Formula, Space group, Case, Functional, Remark, Result, observed
Cs3Cd2Cl4F3, Imm2, -, r²SCAN+SOC, -, valence-band spin splitting 0.00 meV; conduction-band spin splitting 0.00 meV, -
CdZn3Se2Te2, Cm, -, MACE-MPA-0 (machine-learned potential), -, isotropic shear modulus μ (Hill approximation) 20.19 GPa; isotropic Young's modulus in the Voigt–Reuss–Hill (VRH) scheme 52.92 GPa; Poisson's ratio (Hill) 0.310; longitudinal sound speed in the polycrystalline material 3.722 km s⁻¹; shear sound speed (polycrystalline) 1.952 km s⁻¹; θD from the mean sound velocity 213.4 K, -
SrPdSn2, Cmcm, -, r²SCAN, -, minimum palladium–tin bond distance d_min 2.78 angstrom; minimum strontium–palladium bond distance d_min 3.26 angstrom, -
CaGa2As2, R-3m, at 600 K, r²SCAN, -, frequency at which the normalised accumulated lattice thermal conductivity reaches 50% 66 cm-1; frequency at which the normalised accumulated lattice thermal conductivity reaches 90% 140 cm-1, -
"non-crystalline Te-Sb-In (36 at.% Sb and 17 at.% In, balance Te)", -, -, r²SCAN with HSE06's shift, a learned potential made the glass, index of refraction (n) for 1550 nm light 4.964, -
Ba(O2)3, C2/c, -, r²SCAN, -, hole effective mass along b 3.5 m_e; mh* at 6° from [10−1] 4.8 m_e; mh* at 8° from [101] 10 m_e, -
MgCdSi2P4, I-4, substitutional cobalt impurity at the magnesium site (CoMg), r²SCAN with HSE06 band edges, -, "0–0 transition energy for hole capture starting from charge state -1 1.59 eV; relaxation energy E_rel (hole capture, initial charge -1) 0.20 eV; mean phonon energy Eph for capture of a hole by the -1 charge state 33 meV; lower bound on the Huang–Rhys factor S for hole capture in charge state -1 6.2; classical barrier height Eb for nonradiative h⁺ capture at q = -1 2.39 eV; free-to-bound emission peak (radiative hole capture, initial q = -1) 1.39 eV", -
Nb2Cr4Ge3C3, C2/c, -, r²SCAN, -, ΔHf -0.21 eV/atom, -
Sc5TiRu6, Immm, -, r²SCAN, -, minimum titanium–ruthenium bond distance d_min 2.68 angstrom; minimum scandium–ruthenium bond distance d_min 2.71 angstrom, -
t-ZrO2 (001)/Ca2V2O7 (101) stack, -, -, r²SCAN+rVV10 with HSE06 band edges, -, valence band offset Ev(ZrO2) − Ev(Ca2V2O7) 0.477 eV; conduction band offset Ec(ZrO2) − Ec(Ca2V2O7) 1.66 eV, -
strontium tantalum oxynitride (SrTaO2N), Cc, -, r²SCAN, -, E above hull 0.0 meV per atom; cohesive energy Ec 6.72 eV/atom; ρ_calc 7.94 g/cc; formation energy with SOC -2.674 eV/atom, -
ε-silver vanadium oxide, -, -, r²SCAN+SOC, "The undoped crystal's own electrons and holes change the coefficient by 10 μV/K or more up to 10¹⁸ per cm³ at 600 K and up to 10²⁰ at 900 K, and the second set's often at heavier doping and lower temperature too. Those values, of which some even have their sign reversed, hang on the gap, and on giving electrons and holes the same relaxation time. r2SCAN usually makes a gap too narrow. HSE06 gives these bands a gap of 1.87 eV", "σ/τ in the direction of maximum conductivity at zero doping and T = 600 K 0.017 ×10¹⁸ per Ω m s; σ/τ in the direction of maximum conductivity at zero doping and T = 900 K 0.33 ×10¹⁸ per Ω m s; σ/τ (no doping, second principal direction, T = 600 K) 0.0025 ×10¹⁸ per Ω m s; σ/τ (no doping, second principal direction, T = 900 K) 0.033 ×10¹⁸ per Ω m s; lowest principal conductivity over scattering time at 600 K without doping 0.00094 ×10¹⁸ per Ω m s; lowest principal conductivity over scattering time at 900 K without doping 0.013 ×10¹⁸ per Ω m s", -
"TaSe3 (001)/CaZn2As2 (0001) stack, fit 2", -, -, r²SCAN+rVV10 with HSE06 band edges, this method failed a lab check: a barrier's change between two metals on one substrate, n-type barrier height 1.40 eV; p-type barrier height -0.191 eV, -
Ni2Al, C2/m, -, r²SCAN, -, minimum nickel–aluminum bond distance d_min 2.42 angstrom; Ni–Ni nearest-neighbor distance 2.45 angstrom, -
ZrFe6Ge6, P6/mmm, -, r²SCAN, -, largest spin magnetic moment in an atom-centered sphere 2.54 Bohr magnetons; E(best non-AM order) − E(best AM order) -300 meV per magnetic atom, "ordered moment 1.96 μB (for Fe, 2 K, powder neutron diffraction)"
Zr2Ni2As3, C2/m, -, r²SCAN, -, unscreened Drude plasma energy 2.41 eV; minimum unscreened ħω_p over polarizations 2.17 eV; position of the lowest plasmon resonance 19.02 eV; opaque-surface solar absorptance α_sol 47 %; VLT (10 nm film) 27 %; spectral extent of optical hyperbolicity 0.00 eV, -
K5GaSn2, P21/m, -, r²SCAN, -, per-atom electron population of the occupied Sn(5s) states 1.6; normalized first moment of the occupied Sn 5s projected density of states about the VBM -6.37 eV; per-atom electron population of the occupied Sn(5p) states 3.6; normalized first moment of the occupied Sn 5p projected density of states about the VBM -0.91 eV, -
NiAs-type SnCu, P63/mmc, +1.2% biaxial strain in the (10-10) plane, PET-OMAD-S (machine-learned potential), -, lowest q = 0 optical phonon frequency ν_opt (minus sign if imaginary) 112.9 cm-1, -
Sc6WO12, R-3, temperature: 300, "Boltzmann equation in PET-MAD, on a structure that the potential relaxed and DFT didn't", -, "off-diagonal fraction κOD/κL at 300 K (phonon Boltzmann transport, MLFF) 25.86 %; τ_4ph⁻¹/τ_tot⁻¹ for heat-carrying phonons at T = 300 K (machine-learned potential, Boltzmann equation) 12.2 %; phonon mean-free-path at a normalised accumulated thermal conductivity of 0.5 at 300 K (Peierls–Boltzmann equation, ML interatomic potential) 4.7 nm; lattice thermal conductivity κa at 300 K (Boltzmann transport, ML potential) 2.51 W m⁻¹ K⁻¹; lattice thermal conductivity κb at 300 K from BTE calculations with an ML potential 2.51 W m⁻¹ K⁻¹; MLIP-based BTE lattice thermal conductivity along c at 300 K 2.53 W m⁻¹ K⁻¹", -
SrAg3In4, P4/mmm, -, r²SCAN, -, spectral extent of optical hyperbolicity 0.00 eV; absorptive part ε2 of the interband dielectric function averaged from 800 to 2500 nm 40, -
a-Al2O3 with a Zn3Mo overlayer, -, -, r²SCAN with HSE06 band edges, a learned potential made the glass; doubtful, p-type barrier height 4.475 eV, -
AgBe2Cl6, C2/c, -, HSE06, -, computed E_gap 0.00 eV, -
Ruddlesden–Popper SrTb2Fe2O7, -, -, r²SCAN+U, -, me* (∥ ab) 13 m_e; me* along c 19 m_e, -
CsK(ClO4)2, R-3m, conduction electrons, r²SCAN+SOC, -, S at carrier concentration 1e+18 cm⁻³ and T = 300 K -420 μV K⁻¹; S at carrier concentration 1e+19 cm⁻³ and T = 300 K -228 μV K⁻¹; S at carrier concentration 1e+20 cm⁻³ and T = 300 K -77 μV K⁻¹, -
Ac2H5, I41/amd, -, HSE06, -, computed E_gap 0.00 eV, -
CaZr4N5, I4/m, -, PET-OMat-S (machine-learned potential), -, V/N 12.5 Å^3/atom, -
VN (100)/Ba2CaWO6 (001), -, -, r²SCAN+rVV10, -, shortest interatomic distance across the interface 2.01 angstrom; interface dipole Δ 0.64 eV, -
La6SiSb2S3, C2/m, -, r²SCAN+rVV10, -, modulus of rigidity (G) 38.8 GPa; Young's modulus 97.7 GPa; ν 0.26; ρ_calc 5.67 g/cc; bulk modulus (K) 68.1 GPa; universal anisotropic index 1.3, -
Ca2EuBi2, P-3m1, -, r²SCAN+rVV10 shifted to the HSE06 gap, -, computed onset–gap separation (E_onset − E_gap) 0.03 eV; direct absorption onset at α = 10 μm⁻¹ 2.91 eV; optical absorption coefficient for vertical transitions at a wavelength of 589 nm 7.4 per μm; ideal solar cell efficiency for a 0.5 μm thick absorber with direct absorption only 32.0 %, -
GdCu2InO4, P-3m1, -, r²SCAN, -, minimum copper–oxygen bond distance d_min 1.81 angstrom; minimum indium–oxygen bond distance d_min 2.23 angstrom; minimum gadolinium–oxygen bond distance d_min 2.29 angstrom, -
Co2NiCu, P21/m, -, HSE12s, -, computed E_gap 0.00 eV, -
PdSnSe, P213, -, r²SCAN, -, imaginary part of the interband dielectric function at 0.5 eV 14; imaginary part of the interband dielectric function at 0.75 eV 14; imaginary part of the interband dielectric function at 1 eV 31; imaginary part of the interband dielectric function at 1.25 eV 36; imaginary part of the interband dielectric function at 1.5 eV 24; imaginary part of the interband dielectric function at 2 eV 24, -